Computed values

Q: What does HSE06 + SOC give for electron transport in rhombohedral PbPtF6 (space group R-3m)?
A: The maximum S²σ/τ at 300 K for abs(S) ≥ 100 μV/K is 3.2 ×10¹⁰ W/(m K² s) and the maximum S²σ/τ at 600 K for abs(S) ≥ 100 μV/K is 11 ×10¹⁰ W/(m K² s).

Q: What does HSE06 hybrid DFT give for cubic BaSrMgNbO6 (space group F-43m)?
A: The calculated bandgap E_g for a single spin orientation is 5.49 eV.

Q: What does r2SCAN meta-GGA give for hexagonal ZrZn3 (space group P63/mmc)?
A: The real relative permittivity (n² − k²) at 633 nm is -0.58 and the imaginary dielectric function ε_2(633 nm) is 17.

Q: What does r²SCAN+U+rVV10 give for triclinic NaMo6Cl13 (space group P-1)?
A: The V_zz at the Na nucleus is -0.59 ×10²¹ V/m², the quadrupole asymmetry parameter for sodium is 0.99, the Na quadrupolar coupling constant C_Q (absolute value) is 1.49 MHz and the frequency of the uppermost Na NQR line is 0.859 MHz.

Q: What does r2SCAN meta-GGA give for cubic InNbO3 (space group Fd-3m)?
A: The shear modulus is 77 GPa and the Young's modulus (Y) is 192 GPa.

Task: estimate the PET-MAD-S 1.6 (machine-learned potential) result for monoclinic HfNb2MoC4 (space group C2/m) (uniaxial strain ∥ [001]: -0.75%).
Answer: E_strain 0.666 meV per atom and σ_uniaxial (tensile > 0) -2.542 GPa

Q: What does HISS give for monoclinic ZnGa2SiAs3P (space group Cm)?
A: The cell volume per atom is 21.2 Å3/atom.

Task: estimate the HSE06 hybrid DFT result for zircon-type yttrium orthovanadate.
Answer: calculated lowest direct bandgap 4.49 eV and calculated band gap with SOC 4.49 eV
Experiment gives it a band gap of 3.7 eV (host lattice of activated phosphor) and a band gap of 3.8 eV (zircon, single crystal, optical absorption and reflectance).

Q: What does r²SCAN+U give for monoclinic CaV2(PO4)2 (space group C2/c)?
A: The shear modulus is 44 GPa and the Young's modulus (Y) is 113 GPa.

Task: estimate the r2SCAN meta-GGA result for HfNbMo (space group Imma).
Answer: absorptive part of the interband relative permittivity at 0.5 eV 68, absorptive part of the interband relative permittivity at 0.75 eV 59, absorptive part of the interband relative permittivity at 1 eV 42, absorptive part of the interband relative permittivity at 1.25 eV 37, absorptive part of the interband relative permittivity at 1.5 eV 34 and absorptive part of the interband relative permittivity at 2 eV 36

Task: estimate the r2SCAN meta-GGA result for tetragonal MgNbPt6 (space group P4/mmm).
Answer: DOS at E_F with SOC 0.51 per eV per atom and E_coh with spin-orbit coupling 5.58 eV/atom

Q: What does HSE06 hybrid DFT give for the (011) surface of Sb2S6O21 (space group P-1) (ending in 2 O over O, from the bulk band edges)?
A: The VBM depth below vacuum is 9.50 eV.

Task: estimate the r²SCAN+rVV10 result for ZrRu (100)/Cs2SnCl6 (100) (remark: this method failed a lab check: work of separation).
Answer: separation work 0.49 J/m^2

Task: estimate the r2SCAN meta-GGA result for monoclinic Sc2Cr4Ga3N3 (space group C2/c).
Answer: E(VB) − E(VB−1) in the spin channel of the valence-band maximum 0.20 eV

Task: estimate the r2SCAN meta-GGA result for orthorhombic ScSb2 (space group Pnma).
Answer: mean Bader basin volume V_Bader of Sc 12.3 Å³ and mean Bader basin volume V_Bader of Sb 30.9 Å³

Q: What does r2SCAN meta-GGA give for orthorhombic Ag2Au5Ga (space group Pbam)?
A: The resistivity × MFP, worst axis is 16.3 ×10⁻¹⁶ Ω m².

Task: estimate the r²SCAN with HSE06 band edges result for V_F in hexagonal SrZr6O2F22 (space group P63mc) (lattice site 2a (0 0 0.31), growth environment most favourable for its incorporation) (remark: The perfect crystal gains by a distortion that a defect or a carrier set off in another calculation, so it is probably unstable at 0 K, and these numbers are for the undistorted form; Its formation energy is below zero at every Fermi level, so either the crystal takes up this defect in bulk, or a competing phase that would limit it isn't listed).
Answer: E_form (E_F at midgap) -2.50 eV

Task: estimate the r2SCAN meta-GGA result for hexagonal Sc3Cu4Sn2 (space group P-62m).
Answer: V_zz at the Sc nucleus -1.28 ×10²¹ V/m², quadrupole asymmetry parameter for scandium 0.41, Sc quadrupolar coupling constant C_Q (absolute value) 6.80 MHz, frequency of the uppermost Sc NQR line 1.43 MHz, V_zz at the Sn nucleus -13.4 ×10²¹ V/m² and quadrupole asymmetry parameter for tin 0.00

Task: estimate the r2SCAN meta-GGA result for orthorhombic Tb2MnC4 (space group Ibam).
Answer: shear modulus 57 GPa and Young's modulus (Y) 149 GPa

Task: estimate the HSE06+D3 result for MgV2O2F8 (space group C2/m) (-1% biaxial strain in the (001) plane).
Answer: calculated energy band gap 5.49 eV

Q: What does r2SCAN meta-GGA give for orthorhombic LaMgPd (space group Pnma)?
A: The shear modulus is 17.2 GPa, the Young's modulus (Y) is 47.2 GPa, the lateral contraction ratio ν is 0.37, the density is 6.24 g/cm3, the bulk modulus B is 62.0 GPa and the A_U is 1.3.

Task: estimate the r2SCAN meta-GGA result for monoclinic Mn9Co8Al18As (space group C2/m).
Answer: density 5.49 g/cm3, energy relative to competing phases 98 meV per atom, cohesive energy 4.07 eV/atom and electronic DOS g(E_F) 0.37 per eV per atom

Q: What does r2SCAN meta-GGA give for trigonal InRhTeO6 (space group P-31c)?
A: The shear modulus is 83.2 GPa, the Young's modulus (Y) is 216 GPa, the lateral contraction ratio ν is 0.30, the density is 6.96 g/cm3, the bulk modulus B is 168 GPa and the A_U is 0.32.

Task: estimate the r2SCAN meta-GGA result for triclinic Ca2MnN3 (space group P-1).
Answer: C45 -3.9 GPa, C46 -4.0 GPa and C56 -10.5 GPa